Simulation summary

formula; symmetry; theory; result; lab value
Cs2Sn(IO3)6; R-3; DFT-r2SCAN; "∂Eg/∂p -77.6 meV/GPa; calculated band gap volume deformation potential 1.94 eV; calculated slope of the minimum direct gap vs. ln(V/V0) -0.34 eV; K 25.0 GPa"; -
SiSeS; Cmmm; r2SCAN+rVV10; "∂Eg/∂p 7.2 meV/GPa; calculated band gap volume deformation potential -0.10 eV; calculated slope of the minimum direct gap vs. ln(V/V0) -0.36 eV; K 14.0 GPa"; -
In2Se3; R-3; r2SCAN+rVV10; "∂Eg/∂p 115 meV/GPa; calculated band gap volume deformation potential -5.52 eV; calculated slope of the minimum direct gap vs. ln(V/V0) -5.76 eV; K 48.1 GPa"; In2Se3 (beta' (monoclinic, layered), C2/m): bulk modulus 41.7 GPa (powder, synchrotron XRD in diamond anvil cell)
AgCrF6; P-1; r2SCAN+U+rVV10; "∂Eg/∂p -19.4 meV/GPa; calculated band gap volume deformation potential 0.76 eV; calculated slope of the minimum direct gap vs. ln(V/V0) 0.50 eV; log-log slope of magnetic moment versus volume -0.12; K 39.3 GPa"; -
RbPaCl6; R-3m; r2SCAN+rVV10; "∂Eg/∂p -51.5 meV/GPa; calculated band gap volume deformation potential 0.80 eV; calculated slope of the minimum direct gap vs. ln(V/V0) 0.70 eV; K 15.6 GPa"; -
ZnBe2Te3; Cc; DFT-r2SCAN; "∂Eg/∂p -33.0 meV/GPa; calculated band gap volume deformation potential 1.84 eV; K 55.7 GPa"; -
LiYbW2O8; P2/c; DFT-r2SCAN; "∂Eg/∂p 17.0 meV/GPa; calculated band gap volume deformation potential -1.64 eV; calculated slope of the minimum direct gap vs. ln(V/V0) -1.41 eV; log-log slope of magnetic moment versus volume -0.01; K 96.1 GPa"; -
Mg2CdS3; Fdd2; DFT-r2SCAN; "∂Eg/∂p 65.5 meV/GPa; calculated band gap volume deformation potential -3.92 eV; calculated slope of the minimum direct gap vs. ln(V/V0) -3.92 eV; K 59.9 GPa"; -